LaMgSi (space group Pnma)
functional: DFT (r2SCAN)
partial DOS of La 5d states at EF per eV and La atom: 1.03
partial DOS of La 4f states at EF per eV and La atom: 0.055
partial DOS of Si 3p states at EF per eV and Si atom: 0.13

Pb5Te4S (space group R-3m)
functional: r2SCAN+rVV10 shifted to the HSE06 gap
n(E ⊥ c) at 589 nm: 7.14
index of refraction along c at a wavelength of 589 nm: 7.38

CaCu₃Fe₂Sb₂O₁₂ (space group Pn3̄)
functional: hybrid DFT (HSE06)
maximum absolute site-projected moment within Fe spheres: 4.07 μ_B
maximum absolute site-projected moment within Cu spheres: 0.73 μ_B

Zr₅Ge₂Te (space group I4/mcm)
functional: DFT (r2SCAN)
heat of formation: -0.87 eV atom⁻¹

CuAsO4 (space group C2/m), Co on Cu's site
functional: r2SCAN+rVV10 with HSE06 band edges
remark: further charges may be stable
zero-phonon line energy E_ZPL for capture of an electron by the defect with charge +1: 1.26 eV
Franck–Condon relaxation energy on electron trapping by the +1 charge state: 0.20 eV
average vibrational quantum for electron capture by a centre of charge +1: 63 meV
lower-bound estimate of the Huang–Rhys parameter S for electron trapping in charge state +1: 3.2
classical barrier height Eb for radiationless electron capture at defect charge +1: 1.40 eV
peak photon energy emitted if electron capture by the +1 charge state is radiative: 1.06 eV

SnSO₄ (space group Pnma), holes
functional: HSE06 + spin-orbit coupling
peak relaxation-time-normalized power factor at 600 K: 26 ×10¹⁰ W/(m K² s)
peak relaxation-time-normalized power factor at 900 K: 35 ×10¹⁰ W/(m K² s)

LiO2 (space group Fdd2), no spin
functional: DFT (r2SCAN)
cell volume per atom: 8.6 Å^3/atom
observed: LiO2 (Fm-3m): volume = 8.59 Å³/atom (diffraction)

LiGd₂SiB₃O₁₀ (space group Pc)
functional: an estimate of Ce³⁺'s light (r2SCAN+U ΔSCF and a learned potential's force constants)
estimated Stokes shift of the Ce³⁺ emission: 0.19 eV
estimated PL linewidth of each Ce(III) doublet component at T = 300 K: 190 meV

K2CaCeSe4 (space group P2/m)
functional: r2SCAN+rVV10
electron density-of-states effective mass: 38 m_e
effective density of states at the conduction band edge at 300 K: 5.9e+21 per cm³
energy offset of the second conduction band from the first: 0.00 eV
effective mass (holes): 1.6 m_e
valence-band density-of-states effective mass: 2.1 m_e
effective density of states in the valence band at 300 K: 7.7e+19 per cm³

Rb₂GeAs₂ (space group Ibam)
functional: r2SCAN+rVV10
E(VB) − E(VB−1): 0.45 eV

Mg₂VO₃ (space group P3̄m1)
functional: r2SCAN+U
E_hull: 0.0 meV atom⁻¹
ρ_calc: 4.28 g/cc

Ga₂MoO₆ (space group P4₂/mnm)
functional: DFT (r2SCAN)
pressure coefficient dω/dp of the highest optical phonon: 4.9 cm-1/GPa
Grüneisen parameter of the highest-frequency mode: 1.27
minimum mode Grüneisen parameter for frequencies at or above 50 cm-1: -4.6
volumetric elastic modulus: 218 GPa

YbRhIn₄ (space group Pmma)
functional: DFT (r2SCAN)
interband ε2 at 0.5 eV: 52
interband ε2 at 0.75 eV: 24
interband ε2 at 1 eV: 29
interband ε2 at 1.25 eV: 30
interband ε2 at 1.5 eV: 34
interband ε2 at 2 eV: 33

Au7Ag5 (space group C2/m), (010) surface, 4.3 Å film
functional: DFT (PBEsol)
average DOS within approximately ±0.2 eV of the Fermi level: 0.288 states/eV per atom

Tl₃IBr₂ (space group P3̄m1)
functional: hybrid DFT (HSE06)
theoretical bandgap: 2.64 eV

AgAlSi₂O₆ (space group C2/c)
functional: DFT (r2SCAN)
E(VB) − E(VB−1): 0.32 eV

Fe₂Pt₉Au (space group P4/mmm)
functional: DFT (r2SCAN)
average atomic basin volume of iron from Bader analysis: 9.4 Å³
average atomic basin volume of platinum from Bader analysis: 16.2 Å³
average atomic basin volume of gold from Bader analysis: 15.8 Å³

CuP₄S₃Br (space group Cmce)
functional: r2SCAN+rVV10
cell volume per atom: 23.2 Å^3/atom

Ti4Zn3Ga (space group Pmmm), (010) surface, ending in Ti2ZnGa over Ti2Zn2
functional: DFT (r2SCAN)
work function: 4.03 eV

Ba2FeTeO6 (space group I4/mmm)
functional: r2SCAN+U
net magnetic moment μ: 0.00 μ_B/atom

LaRh₂GeSb (space group P4/nmm)
functional: DFT (r2SCAN)
EFG Vzz (La): 1.57 ×10²¹ V/m²
asymmetry parameter η of the La EFG tensor: 0.00
magnitude of the La quadrupole coupling constant: 7.82 MHz
maximum lanthanum nuclear quadrupole resonance (NQR) frequency: 1.67 MHz
EFG Vzz (Ge): -6.63 ×10²¹ V/m²
asymmetry parameter η of the Ge EFG tensor: 0.00

Dy₃(SeO₃)₄F (space group P6₃mc)
functional: DFT (r2SCAN)
remark: has imaginary modes
electronic dielectric constant: 3.05
lattice contribution to the static dielectric constant: 4.35
refractive index: 1.75
birefringence: 0.021
below-gap reflectance: 0.074
electronic dipole polarizability: 30.5 Å³ per formula unit

SrNb₄O₆ (space group P4/mmm)
functional: DFT (r2SCAN)
partial DOS of Sr 4d states at EF per eV and Sr atom: 0.028
partial DOS of Nb 4d states at EF per eV and Nb atom: 0.49
partial DOS of O 2p states at EF per eV and O atom: 0.037

K₃VO₂S₂ (space group P2₁/c)
functional: DFT (r2SCAN)
electron density-of-states effective mass: 3.5 m_e
effective density of states at the conduction band edge at 300 K: 1.7e+20 per cm³
energy offset of the second conduction band from the first: 0.00 eV
effective mass (holes): 12 m_e
valence-band density-of-states effective mass: 7.2 m_e
effective density of states in the valence band at 300 K: 4.8e+20 per cm³

ordered ZnTe₀.₂Se₀.₈ (space group I4̄)
functional: r2SCANh
theoretical minimum vertical gap between the valence and conduction bands: 2.38 eV
theoretical band gap including spin-orbit coupling: 2.21 eV
ρ_calc: 5.37 g/cc
decomposition energy (negative if stable): 12 meV atom⁻¹

Mg₃Si₆P₈ (space group P4₃32), vacancy on the P sublattice, crystallographic site 24e, x/a = 0.11, y/b = 0.14, z/c = 0.38
functional: r2SCAN with HSE06 band edges
remark: further charges may be stable
zero-phonon line energy E_ZPL for capture of an electron by the defect with charge +1: 1.43 eV
Franck–Condon relaxation energy on electron trapping by the +1 charge state: 1.06 eV

InAuI₂ (space group C2/m), uniaxial ε_[100] = +1%, ε⊥ = 0
functional: hybrid DFT (HSE06)
theoretical bandgap: 1.32 eV

olivine-type NaErGeO₄, T = 300 K
functional: DFT (r2SCAN)
intragranular κ_lat along the a axis (grain size 100 nm): 2.6 W/(m K)
lattice thermal conductivity along the b axis within a single 100 nm grain: 4.1 W/(m K)
lattice contribution to the thermal conductivity along c within one grain of size 100 nm: 2.9 W/(m K)

LiSi2N3 (space group Cmc21)
functional: DFT (r2SCAN)
remark: signs depend on the cell's orientation
33 component of the linear electro-optic tensor r: -0.74 pm/V
42 component of the linear electro-optic tensor r: 0.15 pm/V
23 component of the linear electro-optic tensor r: 0.15 pm/V
51 component of the linear electro-optic tensor r: -0.02 pm/V
13 component of the linear electro-optic tensor r: -0.02 pm/V

Mn₃Cr₂V(PO₄)₆ (space group P1)
functional: r2SCAN+U shifted to the HSE06 gap
long-wavelength index of refraction: 2.04
electronic dielectric constant: 4.14
refractive index at 589 nm: 2.00
long-wavelength birefringence: 0.036
Δn at 589 nm: 0.141
direct absorption onset at α = 1 μm⁻¹: 1.44 eV

PdPt₂In₄ (space group R3̄m)
functional: DFT (r2SCAN)
plasma frequency ωp: 6.04 eV
root-mean-square Fermi velocity: 8.22 ×10⁵ m/s
electrical resistivity times electron MFP: 11.7 ×10⁻¹⁶ Ω m²
min. plasma freq.: 5.28 eV
max. plasma freq.: 6.39 eV
resistivity scaling figure of merit ρλ for the best axis: 11.0 ×10⁻¹⁶ Ω m²

TmAc₃P₂N₆ (space group P3̄m1)
functional: DFT (r2SCAN)
heat of formation: -1.47 eV atom⁻¹